According to DFT-r2SCAN, CuTh2AsN2 (#194) has a volume of 18.1 Å³ per atom. According to DFT-r2SCAN, KCuF4 (#36) has a volume of 13.9 Å³ per atom. According to DFT-PBEsol, TlCu2Se2 (I4/mmm) has a volume of 20.2 Å³ per atom. At the DFT-r2SCAN level, CuFeO(AsO4) (C2/c) shows a volume of 11.8 Å³ per atom. At the DFT-r2SCAN level, Zn2SiS4 (#121) shows a volume of 20.7 Å³ per atom. According to DFT-PBEsol, TaNbW2 (#123) has a volume of 16.5 Å³ per atom. According to DFT-r2SCAN, Li2TaNbO6 (R3) has a volume of 11.2 Å³ per atom. When SrSi (Cmcm) is measured, the volume is 27.64 Å³/atom (diffraction). According to DFT-PBEsol, strontium monosilicide (#63) has a volume of 26.7 Å³ per atom. At the DFT-r2SCAN level, NaBaLuF6 (#149) shows a volume of 17.9 Å³ per atom. At the DFT-r2SCAN level, Mg3Rh3PtBi (#166) shows a volume of 15.9 Å³ per atom. According to DFT-r2SCAN, yttrium sesquicarbide (#220) has a volume of 14.0 Å³ per atom. According to DFT-PBE, KRhPb3 (#221) has a volume of 32.5 Å³ per atom. At the DFT-r2SCAN level, G-phase V6Ni16Si7 shows a volume of 11.5 Å³ per atom. At the r2SCAN+rVV10 level, mercurous tungstate (#13) shows a volume of 16.3 Å³ per atom. According to PBE+rVV10L, InBPSb (R3m) has a volume of 22.1 Å³ per atom. At the PET-OMat-S (machine-learned potential) level, IrCu2 (#139) shows a volume of 12.9 Å³ per atom. According to DFT-PBE, LiNbO3-type lithium osmate has a volume of 9.9 Å³ per atom. According to r2SCAN+rVV10, Zr6MnTe2 (#189) has a volume of 21.4 Å³ per atom. According to DFT-r2SCAN, rubidium thiocyanate (#160) has a volume of 24.6 Å³ per atom. In the lab, CdS (F-43m) at ambient pressure shows a volume of 24.81 Å³/atom (diffraction). According to Stillinger-Weber (force field), cubic cadmium sulfide (#216) (external pressure of 2 GPa) has a volume of 24.1 Å³ per atom. Measurements on CdO (Fm-3m) at ambient pressure find a volume of 12.95 Å³/atom (diffraction). According to DFT-r2SCAN, rock-salt cadmium oxide (external pressure of 2 GPa) has a volume of 12.9 Å³ per atom. According to r2SCAN+rVV10, Ag2S4O13 (#5) has a volume of 13.5 Å³ per atom. In experiments on ZnO (P63mc), the volume is 11.90 Å³/atom (293 K, diffraction). According to DFT-PBEsol, rock-salt zinc oxide (#225) has a volume of 9.7 Å³ per atom. According to r2SCAN+rVV10, TlBa2CaCu2O7 (#123) has a volume of 13.9 Å³ per atom.